DFT results

Within MACE-MPA-0 (machine-learned potential), RhNiCu (space group P3m1, trigonal) is found to have a Hill shear modulus of 82.42 GPa, an aggregate Young's modulus Y (VRH) of 215.1 GPa, an elastic stiffness coefficient c11 of 306.7 GPa, an elastic stiffness coefficient c12 of 135.1 GPa, an elastic stiffness coefficient c13 of 107.9 GPa and an elastic stiffness coefficient c33 of 337.7 GPa.
Within r²SCAN+rVV10, C8H8Cl2CoN2S2 (space group C2/c) is found to have an averaged N self-IFC of 865 N/m, an averaged H self-IFC of 245 N/m, an averaged Co self-IFC of 168 N/m, an averaged C self-IFC of 755 N/m, an averaged S self-IFC of 237 N/m and an averaged Cl self-IFC of 63 N/m.
La4GaSnO (space group Cmcm) was studied in r2SCAN, where its L* equals 75, its CIELAB a* (+ red, − green) equals 2, its CIELAB b* (+ yellow, − blue) equals 0.00 and its CIE 1976 a,b chroma equals 2.
Within r2SCAN, NiPt3 (space group Imm2, orthorhombic) is found to have a real relative permittivity (n² − k²) at 633 nm of -16 and an ε2 at 633 nm of 22.
Within r2SCAN, Ca4AuSnN2 (space group Amm2, orthorhombic) is found to have a hyperbolic spectral bandwidth Δ(ħω) of 0.91 eV and an average interband contribution to Im(ε) in the 800–2500 nm range of 7.2.
Within r²SCAN shifted to the HSE06 gap, Ca3CeNp2N6 (space group C2/m, monoclinic) is found to have a calculated optical absorption onset relative to Eg of 0.01 eV, a threshold energy for direct absorption of 10 per micrometer of 1.51 eV, an absorption coefficient at 589 nm from direct transitions of 24 per μm and an ideal PCE at 0.5 μm absorber thickness (direct transitions only) of 33.4 %.
Within HSE06, YAgO2 (space group R-3m) is found to have a calculated band gap Eg of 3.82 eV.
Within DD-RSH-CAM, SrHfO3 (space group R-3, rhombohedral) is found to have a calculated direct band gap of 7.823 eV. Experiment gives SrHfO3 (Pnma) a band gap of 6.1 eV (film, spectroscopic ellipsometry).
Within r²SCAN+rVV10, La6SbAs3P2 (space group C2/m) is found to have an absorptance averaged over the solar spectrum in the opaque limit of 65 %, a visible transmittance T_vis at a film thickness of 10 nm of 47 %, a hyperbolic spectral bandwidth Δ(ħω) of 0.00 eV and an average interband contribution to Im(ε) in the 800–2500 nm range of 9.7.
Rb2LiAuH6 (space group I4/mmm) was studied in PET-MAD-S 1.6 (machine-learned potential), where its Hill shear modulus equals 13.61 GPa, its aggregate Young's modulus Y (VRH) equals 31.79 GPa, its elastic stiffness coefficient c11 equals 32.83 GPa, its elastic stiffness coefficient c12 equals 5.71 GPa, its elastic stiffness coefficient c13 equals 8.83 GPa and its elastic stiffness coefficient c33 equals 31.22 GPa.
Within r²SCAN+rVV10, AcTl2O (space group P4/nmm) is found to have an average Bader charge of Ac of 2.06 e, an average Bader charge of Tl of -0.30 e and an average Bader charge of O of -1.46 e.
LaTi2BiO6 (space group I4mm, tetragonal) was studied in v2-sregTM, where its total magnetic moment per atom equals 0.09 Bohr magnetons per atom.